DFT results

Calculations on UNiSbN [P4/nmm] with r2SCAN+rVV10 yield a net magnetization of 0.0 μB per atom.
With a fit to the RPA's screening (on r2SCAN's bands), we obtain for TlIn2Br3 [No. 63] an inverse screening length μ of 1.13 Å⁻¹.
With DFT-r2SCAN, we obtain for CsLiWO4 [No. 173] a static k value of 6.
With DFT-PBEsol, we obtain for AuCrS2 [No. 166] a heat of formation of -0.5 eV atom⁻¹.
With WC, we obtain for a sheet of TiTe2 a softest optical mode frequency at q = 0 (negative if unstable) of 92.83 cm⁻¹.
With PET-OMAD-S (machine-learned potential), we obtain for GaAlSb2 [No. 115] a compression modulus of 48 GPa.
With DFT-r2SCAN, we obtain for HfNb2N3 [No. 139] (at the lattice parameters of HfZr2N3) a ρ0 × λ (∥ c) of 234.3 10⁻¹⁶ Ω m².
Calculations on Mg2GaTaO6 [R3] with DFT-r2SCAN yield a heat of formation of -2.8 eV atom⁻¹.
With DFT-r2SCAN, we obtain for HfPd2Ag [No. 139] a volumetric mass density of 12.61 g/cm3, an energy above the lowest-energy combination of other phases of 49 meV atom⁻¹, a crystal binding energy relative to isolated atoms of 4.94 eV atom⁻¹ and a DOS at the Fermi level of 0.37 per eV per atom.
With DFT-HSE06, we obtain for RbCaF3 [No. 123] a computed energy gap of 7.9 eV. Measurements on RbCaF3 (perovskite, Pm-3m) find a band gap of 10.8 eV (impurity luminescence excitation spectrum).
Calculations on InTaS2 [No. 187] with r2SCAN+rVV10, from the optical spectrum yield a Drude plasma frequency of 3.62 eV.
Calculations on Pm2GeBr2 [No. 166] with vdW-DF3-opt2 yield a heat of formation of -1.5 eV atom⁻¹.
Calculations on NbMo [No. 221] with optB88-vdW (remark: doubtful) yield an average electron speed at the Fermi level of 8.340 10⁵ m/s.
With DFT-PBEsol, we obtain for L12 ZrIr3 (remark: doubtful: the k-mesh, or the interpolation on it, may be too coarse) an electron-phonon coupling strength λ of 0.394.
Calculations on a (11-20) slab of InGaNAs (approximately 7 Å thick, indexed in the unit cell of the ordered structure) with DFT (LDA) yield an electron affinity (EA) of 4.6 eV.
Calculations on CaMgP2Se6 [No. 146] with r2SCAN+rVV10 yield a volume of 25 Å3/atom.
Calculations on RbO3Br [No. 160] with DFT-PBEsol yield a lattice constant a of 6.144 Å, a lattice constant c of 8.096 Å, a volumetric mass density of 4.016 g/cm3, a mean nearest-neighbour (NN) spacing of 1.949 Å and an average distance between Br and its 3 nearest neighbours of 1.682 Å. Experimentally, it has a = 6.218, c = 8.099 Å (298 K, X-ray powder diffraction).
With optB86b-vdW, we obtain for MgCdCl4 [No. 166] a net magnetization of 0.0 μB per atom.
With DFT-PBE, we obtain for TaWMo2 [Fm-3m] a volume of 16 Å3/atom.
Calculations on YFe2O4 [No. 13] with DFT-r2SCAN yield a computed Eg^dir of 1.23 eV.
With DFT (LDA), we obtain for InGaN2 [P-4m2] (+1.5% uniaxial strain along [001]) a softest optical mode frequency at q = 0 (negative if unstable) of 145.6 cm⁻¹.
With DFT-r2SCAN, we obtain for L11 NiCu [R-3m] an average electron speed at the Fermi level of 3.699 10⁵ m/s, a Drude plasma energy ħω_p averaged over directions of 5.627 eV, an in-plane Drude plasma frequency of 5.996 eV, a (ρλ)_avg over directions of 6.723 10⁻¹⁶ Ω m², a bulk resistivity × MFP, basal plane of 5.670 10⁻¹⁶ Ω m² and a ρ0 × λ (∥ c) of 10.69 10⁻¹⁶ Ω m².
With DFT-r2SCAN, we obtain for MnCo2PdN [No. 131] a volumetric mass density of 8.53 g/cm3, an energy above the lowest-energy combination of other phases of 53 meV atom⁻¹, a crystal binding energy relative to isolated atoms of 4.52 eV atom⁻¹ and a DOS at the Fermi level of 0.33 per eV per atom.
With DFT-PBE, we obtain for ReO2 [No. 205] a volumetric mass density of 11.74 g/cm3, an energy above the lowest-energy combination of other phases of 374 meV atom⁻¹, a crystal binding energy relative to isolated atoms of 5.81 eV atom⁻¹ and a DOS at the Fermi level of 0.10 per eV per atom. As measured, ReO2 (orthorhombic, Pbcn) has a density of 11.4 g/cm³ (298 K).